Calculated properties

SnZrMoSe6 (P312); HSE06; calculated band gap: 0.29 eV
orthorhombic tungsten ditelluride; vdW-DF2; calculated band gap: 0.00 eV; vs measured: WTe2 (1T' monolayer, Pmn21): band gap 0.06 eV (monolayer, film, doped, ARPES)
Al2Ti5 (C2/m), at 3 GPa; LDA; calculated band gap: 0.00 eV
Ga5As2PS3 (Pmm2); r2SCAN; calculated band gap: 1.63 eV
NaCsAsH (P3m1); HSE06; calculated band gap: 1.69 eV
ThRbTe2Cl (P21/m); HSE06; calculated band gap: 2.27 eV
VAu6Zn (P4/mmm); r2SCAN; calculated band gap: 0.00 eV
PdPtGe2 (Pmn21), -0.75% biaxial strain in the (001) plane; HSE06; calculated band gap: 0.00 eV
ZnHg2PbTe4 (R3m); PBEsol; calculated band gap: 0.00 eV
Al2GaP3 (P3m1), at 4 GPa; GLLB-SC; calculated band gap: 2.54 eV
C2F6O (P21/m); evGW0@r2SCAN; calculated band gap: 10.49 eV
SrCuCrTe3 (Cmcm); HSE06; calculated band gap: 0.00 eV
Pt2SnSSe5 (P3m1), -2.4% biaxial strain in the (0001) plane; HSE06+D3 (remark: doubtful); calculated band gap: 0.99 eV
CrTiHf4 (Amm2); r2SCAN; calculated band gap: 0.00 eV
bct indium, +0.8% uniaxial strain along [110]; PBEsol; calculated band gap: 0.00 eV; vs measured: unstrained In (I4/mmm): band gap 0 eV (a metal, no gap)
Cu2Si0.25Ge0.75Se3 (Cc), random solid solution; HSE06; calculated band gap: 0.62 eV
Cs2Nd2SeO6TeI4 (P21/m); HSE06 (remark: 4f levels left out); calculated band gap: 4.49 eV
ZrP2O7 (Pa-3); r2SCAN; calculated band gap: 5.31 eV
FeMnS2 (P-4m2); TM (remark: doubtful); calculated band gap: 0.00 eV
ordered Mg0.5Hg0.5PbAs1.5P0.5 (P1); HSE06; calculated band gap: 0.00 eV
CuAu-ordered copper indium sulfide, +0.8% biaxial strain in the (001) plane; PBEsol; calculated band gap: 0.00 eV; vs measured: unstrained CuInS2 (chalcopyrite, I-42d): band gap 1.5 eV
kesterite CZTS, on the r2SCAN structure; HISS; calculated band gap: 1.81 eV
WS4 (Ibam); r2SCAN+rVV10; calculated band gap: 0.00 eV
ordered ZnS0.5Se0.5 (I-42d); HSE06; calculated band gap: 2.76 eV